Calculated properties

MgCu2-type ZrZn2 / BEEF-vdW / a: 7.431 Å; vs experimental value: a = 7.41 Å (cubic)
YGe2 (I4_1/amd, #141), -2% biaxial strain in the (001) plane / DFT (r2SCAN) / a: 3.889 Å / lattice constant c: 16.73 Å / ρ_calc: 6.147 g/cm3 / average distance from each atom to its closest neighbor: 2.676 Å / shortest Ge–X distance (X in the first shell): 2.491 Å / d_max from Ge to its first coordination shell: 2.625 Å; vs experimental value: unstrained YGe2 (ThSi2 type, I41/amd): a = 4.06, c = 13.68 Å
La2Ni3ZnSb4 (P-4m2), -1% uniaxial strain along [110] / DFT-PBEsol / a: 4.488 Å / lattice constant c: 10.08 Å / ρ_calc: 8.230 g/cm3 / average distance from each atom to its closest neighbor: 2.697 Å / shortest Sb–X distance (X in the first shell): 2.480 Å / d_max from Sb to its first coordination shell: 2.629 Å
Zr3O (R-3c), +1% biaxial strain in the (11-20) plane / DFT (r2SCAN) / a: 5.686 Å / lattice constant c: 15.74 Å / ρ_calc: 6.616 g/cm3 / average distance from each atom to its closest neighbor: 2.271 Å / shortest Zr–X distance (X in the first shell): 2.263 Å / d_max from Zr to its first coordination shell: 2.296 Å; vs experimental value: unstrained Zr3O (R-3c): a = 5.63, c = 15.592 Å (diffraction)
Ta2AlCo5 (C222, #21), -1.2% uniaxial strain along [100] / DFT (r2SCAN) / a: 5.090 Å / lattice parameter b: 7.588 Å / lattice constant c: 5.192 Å / ρ_calc: 11.32 g/cm3 / average distance from each atom to its closest neighbor: 2.523 Å / shortest Al–X distance (X in the first shell): 2.531 Å
Cr3Si-type Nb3Rh, +1% biaxial strain in the (111) plane / DFT (r2SCAN) / a: 5.164 Å / ρ_calc: 9.206 g/cm3 / average distance from each atom to its closest neighbor: 2.654 Å / shortest Rh–X distance (X in the first shell): 2.869 Å / d_max from Rh to its first coordination shell: 2.905 Å / strain perpendicular to the (111) plane: -1.062 %; vs experimental value: unstrained Nb3Rh (A15, Pm-3n): a = 5.115 Å
NiPt3O8 (P-3m1, #164), +1.5% biaxial strain in the (0001) plane / r2SCAN+rVV10 / a: 6.187 Å / lattice constant c: 4.028 Å / ρ_calc: 9.601 g/cm3 / average distance from each atom to its closest neighbor: 1.970 Å / shortest Ni–X distance (X in the first shell): 1.930 Å / d_max from Ni to its first coordination shell: 1.930 Å
Pt3AgCu4 (Pmm2, #25), -2% uniaxial strain along [010] / DFT (r2SCAN) / a: 2.732 Å / lattice parameter b: 7.385 Å / lattice constant c: 5.441 Å / ρ_calc: 14.33 g/cm3 / average distance from each atom to its closest neighbor: 2.587 Å / shortest Cu–X distance (X in the first shell): 2.567 Å
EuPdGe3 (I4mm) / DFT-PBEsol / a: 4.428 Å / lattice constant c: 9.972 Å / ρ_calc: 8.091 g/cm3 / average distance from each atom to its closest neighbor: 2.610 Å / shortest interatomic distance: 2.423 Å; vs experimental value: a = 4.446, c = 10.153 Å (BaNiSi3 type)
AgCd2GaSe4 (I-42m, #121), Ge_Ga center, 1 in 5 / DFT (r2SCAN) / a: 6.092 Å / lattice constant c: 11.67 Å / average bond length at the dopant site (4 nearest neighbors): 2.509 Å / volume change per atom: 0.853 %
AgAlGeO4 (I-4, #82), +1.2% biaxial strain in the (001) plane / DFT (r2SCAN) / a: 5.148 Å / lattice constant c: 22.85 Å / ρ_calc: 4.467 g/cm3 / average distance from each atom to its closest neighbor: 1.822 Å / shortest Al–X distance (X in the first shell): 1.739 Å / d_max from Al to its first coordination shell: 1.789 Å
KLi2As (Pmmn, #59) / DFT-PBEsol / a: 4.430 Å / lattice parameter b: 6.583 Å / lattice constant c: 6.263 Å / ρ_calc: 2.326 g/cm3 / average distance from each atom to its closest neighbor: 2.792 Å; vs experimental value: a = 4.458, b = 6.715, c = 6.27 Å (on the paper's own axes)
K2FeGeTe4 (I-42m), +1% uniaxial strain along [001] / DFT (r2SCAN) / a: 8.577 Å / lattice constant c: 7.192 Å / ρ_calc: 4.501 g/cm3 / average distance from each atom to its closest neighbor: 2.882 Å / shortest Ge–X distance (X in the first shell): 2.659 Å / d_max from Ge to its first coordination shell: 2.659 Å
Al7As4Sb3 (R3, #146), +2.4% uniaxial strain along [0001] / hybrid DFT (HSE06) / a: 10.96 Å / lattice constant c: 10.44 Å / ρ_calc: 3.915 g/cm3 / average distance from each atom to its closest neighbor: 2.516 Å / shortest Sb–X distance (X in the first shell): 2.641 Å / d_max from Sb to its first coordination shell: 2.685 Å
β-magnesium molybdate, P_Mg center (site 1 of 2), 12.5% P / hybrid DFT (HSE06) / a: 10.21 Å / lattice parameter b: 9.488 Å / lattice constant c: 7.033 Å / average bond length at the dopant site (6 nearest neighbors): 2.274 Å / volume change per atom: 1.351 %
CdHgS2 (C2, #5), +1.2% biaxial strain in the (010) plane / DFT (r2SCAN) / a: 20.56 Å / lattice parameter b: 4.038 Å / lattice constant c: 7.125 Å / ρ_calc: 6.768 g/cm3 / average distance from each atom to its closest neighbor: 2.442 Å / d_max from S to its first coordination shell: 2.785 Å
A15 Ta3Sn, Al_Sn center, 1 in 16 / DFT (r2SCAN) / a: 5.287 Å / average bond length at the dopant site (12 nearest neighbors): 2.884 Å / volume change per atom: -0.343 %
Ag2CoSnS4 (I-4, #82), -0.5% biaxial strain in the (001) plane / DFT (r2SCAN) / a: 5.737 Å / lattice constant c: 10.92 Å / ρ_calc: 4.818 g/cm3 / average distance from each atom to its closest neighbor: 2.363 Å / shortest Co–X distance (X in the first shell): 2.277 Å / d_max from Co to its first coordination shell: 2.277 Å
Ni6CuGe (P-6m2, #187), +3% uniaxial strain along [1-100] / DFT-PBEsol / a: 5.065 Å / lattice constant c: 4.008 Å / ρ_calc: 9.302 g/cm3 / average distance from each atom to its closest neighbor: 2.443 Å / shortest Ge–X distance (X in the first shell): 2.454 Å / d_max from Ge to its first coordination shell: 2.539 Å
Ba(IO3)2·H2O (C2/c) / DFT-PBEsol / a: 13.140 Å / lattice parameter b: 7.952 Å / lattice constant c: 8.928 Å / ∠(a, c): 131.48 degrees; vs experimental value: b = 7.981 Å (single crystal, 295 K, single-crystal X-ray diffraction, on the paper's own axes)
Ta3WCr8 (P3m1, #156), Mn_Cr center (site 2 of 4), 1 in 24 / DFT (r2SCAN) / a: 4.841 Å / lattice constant c: 7.950 Å / average bond length at the dopant site (6 nearest neighbors): 2.430 Å / volume change per atom: -0.281 %
jeppeite (potassium hexatitanate) / DFT-PBE / a: 15.797 Å / lattice parameter b: 3.812 Å / lattice constant c: 9.223 Å / ∠(a, c): 100.19 degrees
Y3Sb2S (P-3m1, #164) / DFT (r2SCAN) / a: 4.235 Å / lattice constant c: 10.37 Å
Ba2V4Te3O18 (C2/c) / r2SCANh / a: 19.829 Å / lattice parameter b: 5.680 Å / lattice constant c: 14.797 Å / ∠(a, c): 99.11 degrees